{"compound": "Bi2K3O12P3", "space_group": "C2/c", "method": "DFT-r2SCAN", "net magnetic moment [μB/atom]": 0.00}
{"compound": "Rb5US6", "space_group": "C2/m", "method": "r2SCAN+rVV10", "net magnetic moment [μB/atom]": 0.08}
{"compound": "Ba2Sb", "space_group": "P2_1/c", "method": "r2SCAN+rVV10", "net magnetic moment [μB/atom]": 0.00}
{"compound": "Ag2CuF4", "space_group": "I4/mmm", "method": "r2SCAN+U", "net magnetic moment [μB/atom]": 0.00}
{"compound": "Br2CrH4O2", "space_group": "C2/m", "method": "AM05+U+SOC", "net magnetic moment [μB/atom]": 0.44}
{"compound": "Th2Si", "space_group": "I4/mcm", "method": "DFT-r2SCAN", "net magnetic moment [μB/atom]": 0.00}
{"compound": "SbScSe3", "space_group": "R3m", "method": "vdW-DF-cx", "net magnetic moment [μB/atom]": 0.00}
{"compound": "Co2B", "space_group": "Fddd", "method": "DFT-r2SCAN", "net magnetic moment [μB/atom]": 0.92, "experiment": "Co2B (I4/mcm): net moment = 0.54 μB/atom (at a low temperature, by magnetometry, on a single crystal)"}
{"compound": "LaMn2", "space_group": "Fd-3m", "method": "r2SCAN+rVV10", "remark": "not the ground state", "net magnetic moment [μB/atom]": 2.06}
{"compound": "BiNi2Se3", "space_group": "P-3m1", "method": "DFT-r2SCAN", "net magnetic moment [μB/atom]": 0.00}
{"compound": "SnIrTeSe6", "space_group": "P312", "method": "r2SCAN+rVV10", "net magnetic moment [μB/atom]": 0.00}
{"compound": "CoCu10FePd4", "space_group": "C2/m", "system": "on the lattice of FeCoPd4Ni10", "method": "DFT-r2SCAN", "net magnetic moment [μB/atom]": 0.31}
{"compound": "O12PbTa2TiY2", "space_group": "P-1", "method": "DFT-r2SCAN", "net magnetic moment [μB/atom]": 0.00}
{"compound": "Mn3SnO8", "space_group": "P2", "method": "r2SCAN+U", "net magnetic moment [μB/atom]": 0.00}
{"compound": "AgGaMo2O8", "space_group": "C2/c", "method": "DFT-r2SCAN", "net magnetic moment [μB/atom]": 0.00}
{"compound": "Mn2Na3PuSe6", "space_group": "C2/m", "method": "DFT-r2SCAN", "net magnetic moment [μB/atom]": 1.08}
{"compound": "FeNiZn4Cd2", "space_group": "P4/mmm", "method": "DFT (LDA)", "net magnetic moment [μB/atom]": 0.25}
{"compound": "iron monoaluminide (FeAl)", "space_group": "Pm-3m", "system": "-2% uniaxial strain along [110]", "method": "DFT-HSE06", "remark": "doubtful: the cells may be in different spin or electronic states, so their differences needn't come from the stated change", "net magnetic moment [μB/atom]": 0.47}
{"compound": "ordered Ba0.8Sr0.2O", "space_group": "I4/m", "method": "r2SCANh", "net magnetic moment [μB/atom]": 0.00}
{"compound": "CrF6Pb", "space_group": "R-3", "method": "DFT-r2SCAN", "net magnetic moment [μB/atom]": 0.25}
{"compound": "Ce5Ru3Al2", "space_group": "R3", "method": "DFT-r2SCAN", "net magnetic moment [μB/atom]": 0.45}
{"compound": "CoGe2Mn", "space_group": "Pmn2_1", "method": "DFT-r2SCAN", "remark": "the magnetic order is undecided", "net magnetic moment [μB/atom]": 1.01}
{"compound": "antiperovskite tetramanganese nitride", "system": "+1% uniaxial strain along [001]", "method": "r2SCAN+SOC", "net magnetic moment [μB/atom]": 2.82, "experiment": "unstrained Mn4N (Pm-3m): saturation moment per atom = 0.234 μB (4.2 K, ferromagnetic component, neutron diffraction)"}
{"compound": "FeRhF6", "space_group": "P-31c", "method": "r2SCAN+U", "net magnetic moment [μB/atom]": 0.62}